Simulation summary

At the r²SCAN level, Mo2CrSi (P42/mmc) shows a 450 nm reflectance of 55 %, a 550 nm reflectance of 61 %, a 633 nm reflectance of 59 % and a 650 nm reflectance of 59 %.

At the r²SCAN+rVV10 with HSE06 band edges level, the BaMg₂P₂ (0001) [P3̄m1]/Mg₂Ge (111) [Fm3̄m] interface, fit 2 shows a valence band offset ΔEv (positive if lower in Mg₂Ge) of -1.59 eV and a conduction band offset ΔEc (positive if lower in Mg₂Ge) of -0.259 eV.

At the r²SCAN+rVV10 level, a neutral Zn vacancy (VZn) in KCuZnTe₂ (potassium copper zinc telluride) (I4̄m2) shows a total magnetic moment change ΔM upon vacancy formation of 0.00 μB.

At the r²SCAN level, rock salt PbTe shows a mean atomic volume of 34.9 Å3/atom. As measured, PbTe (Fm-3m) has a volume of 33.90 Å³/atom (diffraction).

According to r²SCAN, against HSE06's band edges, H at an interstitial site (Hᵢ) in Y₂SiPoO₄ (Pbcm) has a donor level below the CBM of 1.55 eV, an acceptor ionisation energy (EA − EV) of 0.82 eV, a deepest defect level measured from the nearest band edge of 0.82 eV and an E_f(H_i⁺, EF = E_VBM) of 1.25 eV.

According to HSE06+SOC, electrons in SeS2 (P1) has a maximum PF/τ at 300 K with a Seebeck coefficient of at least 100 μV/K in magnitude of 6.4 ×10¹⁰ W/(m K² s).

At the r²SCAN level, Co₂BeGe (cobalt beryllium germanide) (Fm3̄m) shows a per-atom electron population of the occupied Co(3d) states of 8.0, an occupied Co 3d band center relative to the Fermi level of -2.10 eV, a per-atom electron population of the occupied Ge(4s) states of 1.2, an occupied Ge 4s band center relative to the Fermi level of -10.51 eV, a per-atom electron population of the occupied Ge(4p) states of 2.8 and an occupied Ge 4p band center relative to the Fermi level of -5.23 eV.

According to r²SCAN, Y3ScO6 (Ia-3) has a K/μ of 2.21, a speed of longitudinal sound waves of 7.17 km/s, a transverse elastic wave velocity vt of 3.81 km/s, a mean sound velocity vm of 4.25 km/s, a θD of 523 K and a theoretical minimum κL of 1.4 W/m·K.

At the r²SCAN level, the In-Sn compound InSn (P2₁/m) shows an avg. Bader vol. (In) of 26.2 Å3 and an avg. Bader vol. (Sn) of 28.2 Å3.

At the PET-OMat-S (machine-learned potential) level, the Nb-Mo-Ni compound Nb₂MoNi (Fm3̄m) (remark: without LO-TO splitting) shows a maximum zone-center phonon frequency (no LO-TO splitting) of 220 cm^-1.

According to GGA-PBEsol, AlIrF6 (R-3) has an isotropic shear modulus μ (Hill approximation) of 40.78 GPa, an aggregate Young's modulus Y (VRH) of 95.84 GPa, a maximum phonon frequency at Γ (simulation cell) of 663.7 cm^-1, a mixing enthalpy with respect to R3̄c IrF₃ and R3̄c AlF₃ of 51.63 meV atom⁻¹, a polycrystalline longitudinal sound velocity of 4.131 km/s and an aggregate shear-wave velocity VS of 2.592 km/s.

At the r²SCAN level, BaV₂TeO₈ (P2₁/c) shows a shortest V–O bond length of 1.64 Å, a shortest Te–O bond length of 1.91 Å and a shortest Ba–O bond length of 2.75 Å.

According to r²SCAN+rVV10, a film of TiN (001) on SrVO₃ (110) (remark: this method failed its lab check) has a work of separation (WoS) of 1.32 J/m², a work of adhesion (capped at twice the metal surface energy) of 1.32 J/m² and an equilibrium wetting angle θeq of 105 °.

At the r²SCAN level, the Y-Hf-Cu compound YHf₂Cu₆ (P6/mmm) shows a ratio of absorption cross-section to particle volume for a small sphere suspended in water at wavelengths of 400 to 700 nm of 22 μm²/μm³ and a ratio of absorption cross-section to particle volume for a small sphere suspended in water at wavelengths of 700 to 1350 nm of 4.2 μm²/μm³.

At the r²SCAN level, Ni3Cu3Zn2B (P-62m) shows an elastic constant C11 of 236 GPa, an elastic constant C12 of 142 GPa, an elastic constant C13 of 137 GPa, an elastic constant C33 of 202 GPa and an elastic constant C44 of 85.4 GPa.

At the r²SCAN level, Ca₂Ni₄AlSi₃ (calcium nickel aluminum silicide) (P4̄m2) shows an imaginary part of the interband dielectric function at 0.5 eV of 97, an imaginary part of the interband dielectric function at 0.75 eV of 49, an imaginary part of the interband dielectric function at 1 eV of 28, an imaginary part of the interband dielectric function at 1.25 eV of 20, an imaginary part of the interband dielectric function at 1.5 eV of 14 and an imaginary part of the interband dielectric function at 2 eV of 11.